Computed values

## Ag2Mo3Si5 (space group Cccm)
DFT (r2SCAN) results
E_f: 0.21 eV atom⁻¹

## Y2IrSi2 (space group P4/mbm)
AM05 results
E_f: -1.01 eV atom⁻¹

## ScAg2O4 (space group C2/c)
DFT (r2SCAN) results
E_f: -1.38 eV atom⁻¹

## CaSb10O10S6 (space group C2/c)
DFT (r2SCAN) results
E_f: -1.17 eV atom⁻¹

## AgSc2Se4 (space group Fd-3m)
r2SCAN+rVV10 results
E_f: -1.37 eV atom⁻¹

## Ti3HfC2N2 (space group R-3m)
DFT (LDA) results
remark: doubtful: it includes the strain energy of another functional's geometry
E_f: -1.55 eV atom⁻¹

## ThCF (space group C2/m)
DFT (r2SCAN) results
E_f: -2.15 eV atom⁻¹

## chalcopyrite MgSnAs2 (space group I-42d)
HSEsol results
E_f: -0.38 eV atom⁻¹

## γ-cesium lead iodide
r2SCAN+rVV10, corrected for spin-orbit coupling results
E_f: -1.11 eV atom⁻¹
expt.: formation enthalpy = -538.9 kJ/mol (solution calorimetry in DMSO)

## RbScS2O8 (space group P-3m1)
DFT (r2SCAN) results
E_f: -2.21 eV atom⁻¹

## Ga6PAs5 (space group C2)
DFT (LDA) results
remark: doubtful: it includes the strain energy of another functional's geometry
E_f: -0.34 eV atom⁻¹

## InRh2Ta2 (space group I4/mmm)
vdW-DF-cx results
remark: doubtful: it includes the strain energy of another functional's geometry
E_f: -0.41 eV atom⁻¹

## C8H6N2O2Te4 (space group P-1)
r2SCAN+D3(BJ)-ATM results
E_f: 0.00 eV atom⁻¹

## CaCoNpO6 (space group P-31c)
r2SCAN+U results
E_f: -2.36 eV atom⁻¹

## TcZrBa2O6 (space group Fm-3m)
DFT (r2SCAN) results
E_f: -3.02 eV atom⁻¹

## AgKRbH3 (space group P2_1/m)
DFT (r2SCAN) results
E_f: -0.14 eV atom⁻¹